Computed values

| Crystal | Space group | System | measured | Method | Result |
|---|---|---|---|---|---|
| orthorhombic Ba2NbOS3 | Immm, No. 71 | - | - | r²SCAN | compression modulus 74 GPa |
| orthorhombic Bi2Se3 | Fddd, No. 70 | - | Bi2Se3 (R-3m): optical gap = 0.29 eV (295 K, onset of interband absorption in infrared transmittance) | HSE06 | theoretical smallest direct gap 1.07 eV |
| tetragonal Y2Ni4AlGe3 | P-4m2, No. 115 | - | - | r²SCAN | mean atoms-in-molecules (AIM) charge on Y 1.74 e; mean atoms-in-molecules (AIM) charge on Ni -0.87 e; mean atoms-in-molecules (AIM) charge on Al 1.57 e; mean atoms-in-molecules (AIM) charge on Ge -0.53 e |
| Mg2SnTe4 | I-4 | (100) surface | - | r²SCAN+rVV10 | valence band maximum below the vacuum level 5.49 eV |
| ZnSi2O5 | P21 | - | - | r²SCAN+rVV10 | crystal density 3.24 g/cm³; E_compound − E_competing phases 20 meV atom⁻¹; cohesive energy 5.90 eV/atom |
| tetragonal In2AlSb3 | I-4m2, No. 119 | Mg_{Al} | - | HSE06 | E(0/-) - E_VBM 0.02 eV; E_CBM - E(0/-) 0.91 eV |
| TiMo2AlC2 MAX phase | - | - | - | r²SCAN | compression modulus 233 GPa |
| monoclinic Si5O2N2 | P21, No. 4 | - | - | r²SCAN | net spin moment 0.00 μB/atom |
| ZrV2Se4Te2 | P3m1 | spins ferromagnetic | - | HSE06 | net spin moment 0.30 μB/atom |
| 2H-WS2 | P63/mmc | electrons | - | HSE06 with spin–orbit coupling | maximum S²σ/τ at room temperature for abs(S) ≥ 100 μV/K 30 ×10¹⁰ W/(m K² s) |
| tetragonal CuAlTeO6 | P42nm, No. 102 | - | - | r²SCAN | CBM effective mass 8.00 m0 |
| rhombohedral InSnO2 | R-3m, No. 166 | - | - | r²SCAN | unscreened Drude plasma energy 5.76 eV; lowest principal unscreened plasma frequency 1.73 eV; position of the lowest plasmon resonance 15.23 eV; localized surface plasmon resonance quality factor −ε_1/ε_2 at 633 nm 3.2; α_s (opaque sample) 39 % |